Q: What does DFT (r2SCAN) give for Ti2Pd3Au2 (C2/m)?
A: The closest Ti–Pd contact distance is 2.68 Å and the closest Ti–Au contact distance is 2.70 Å.

Q: What does DFT (r2SCAN) give for a (3-1-21)-oriented surface of Al6PtNi6SrO18 (No. 148)?
A: The surface ionization potential is 4.28 eV.

Q: What does DFT (r2SCAN) give for L12 CrPt3 (Pm-3m) (+2.25% biaxial strain in the (110) plane)?
A: The D(E) averaged from about 0.2 eV below to about 0.2 eV above EF is 1.277 states/eV per atom, the mean carrier speed at the Fermi energy is 3.067 10⁵ m/s, the spin polarisation near the Fermi level is 49.17 %, the max. atomic spin moment ms is 3.239 Bohr magnetons, the E(ε) − E(0) is 17.71 meV per atom and the average in-plane normal stress (+ tensile, − compressive) is 8.441 GPa.
Experimentally, unstrained CrPt3 (Pm-3m) has an ordered moment of 2.88 μB (for Cr, polarized neutron diffraction).

Task: estimate the r2SCAN with HSE06 band edges result for the Sr_Ca defect in tetragonal WCaSr2O6 (remark: The perfect crystal gains by a distortion that a defect or a carrier set off in another calculation, so it is probably unstable at 0 K, and these numbers are for the undistorted form).
Answer: number of unpaired electrons per defect of charge +2 0.00, number of unpaired electrons per defect of charge +1 1 and number of unpaired electrons per defect of charge 0 0.00